C15 GdFe2 (Fd-3m): theory against experiment

Net moment: calculated: HSE06 1.067 μB/atom; PBEsol 1.367 μB/atom; revPBE+D3 1.333 μB/atom; LAK 1.203 μB/atom; r²SCAN 1.12 μB/atom; r²SCAN+D3 1.12 μB/atom; rev-vdW-DF2 1.3 μB/atom; BEEF-vdW 1.133 μB/atom; PBE0 1.063 μB/atom; PBE 1.207 μB/atom; optB86b-vdW 3.467 μB/atom; RPBE 1.127 μB/atom; LDA 1.443 μB/atom; HSEsol 1.063 μB/atom | lab: 1.13 μB (saturation moment per atom, MgCu2 type); 1.12 μB (saturation moment per atom, C15); 1.31 μB/atom (at 5 K, by SQUID magnetometry, on a polycrystal); 1.2 μB (saturation moment per atom, C15 Laves (MgCu2 type))
Formation energy: calculated: revPBE -0.065 eV/atom; PBE -0.071 eV/atom; HSE06+D3 0.037 eV/atom; vdW-DF3-opt2 -0.097 eV/atom; AM05 -0.043 eV/atom; r²SCAN 0.002 eV/atom; PET-OMATPES (a learned potential that was trained on r²SCAN), at its own relaxed structure and not DFT's 0.12 eV/atom; PBEsol -0.066 eV/atom; HSE06 0.088 eV/atom; revPBE+D3 -0.129 eV/atom; LDA -0.028 eV/atom; PBE0 0.093 eV/atom; BLYP -0.1 eV/atom; LAK 0.041 eV/atom | lab: -34.79 kJ/mol, or -0.1202 eV/atom (formation enthalpy, 298 K, solution calorimetry in molten Al)